Computed values

Compound; Symmetry; System; Theory; Remark; Result; experiment
BeCdSSe; P3m1, no. 156; -; DFT (PBEsol); doubtful; "orientationally averaged electronic relative permittivity εr,∞ 6.716; orientationally averaged refractive index in the long-wavelength limit 2.591"; -
AlGa4Sb5; Imm2, no. 44; -; DFT (r2SCAN); -; calculated VBM–CBM gap 0.66 eV; Al0.2Ga0.8Sb (alloy, F-43m): band gap = 0.94 eV (300 K, cast ingot, p-type 8.6e17 to 2.8e18 cm-3, optical)
MgCu4In; F-43m; -; DFT (r2SCAN); -; "spectral width of the hyperbolic region 0.00 eV; CIELAB chroma 2; CIELAB L* 85; CIE a* -1; b* -1; smallest principal plasma frequency ħω_p 6.89 eV"; -
ZrSe2S; Pnma, no. 62; -; DD-r2SCANH with spin-orbit coupling; -; calculated VBM–CBM gap 1.55 eV; -
TiMnCo2H; Immm; -; DFT (r2SCAN); -; "maximum local magnetic moment 3.30 Bohr magnetons; magnetization 1.31 T; absolute DOS spin polarization at EF 83 %; min(E_non-FM) − EFM 82 meV per magnetic atom"; -
CsAgC2; P42/mmc; -; r2SCAN+rVV10; -; calculated VBM–CBM gap 2.57 eV; -
CaMg2N2; P-3m1; -; DFT (PBEsol); -; calculated VBM–CBM gap 2.13 eV; band gap = 3.25 eV (powder, optical reflectance)
AlInN2; R3m, no. 160; -; DFT (PBEsol); -; "frequency of the lowest Γ-point optical mode (negative values denote imaginary frequencies) 139.0 cm^-1; Tr(κL)/3 at 300 K 79.78 W m-1 K-1; in-plane (⊥ c) lattice thermal conductivity at 300 K 87.94 W m-1 K-1; lattice contribution to the c-axis thermal conductivity at 300 K 63.46 W m-1 K-1; direction-averaged lattice contribution to the thermal conductivity at 300 K with every element isotopically pure 80.62 W m-1 K-1"; -
Te3Cl2; P21/c, no. 14; -; an independent-particle absorption spectrum (r2SCAN+D4, shifted to HSE06's gap); by direct transitions alone, 0.07 eV above the indirect gap; absorption onset (α = 1 μm⁻¹) 2.03 eV; -
Tc2CuLaO6; R32, no. 155; transition: Néel; PBE force theorem, Monte Carlo; -; AFM transition temperature T_N from force-theorem Jij 716 K; -
YAgO2; R-3m, no. 166; -; DFT (PBE); -; "calculated density 5.64 g/cm^3; E_hull (compound itself excluded from the hull) -14 meV per atom; cohesive energy Ec 5.52 eV/atom"; -
Pt4Ge3As2Se3; R3, no. 146; -; r2SCAN, of the electrons alone, at long wavelengths; -; "refractive index 4.560; linear birefringence 0.004"; -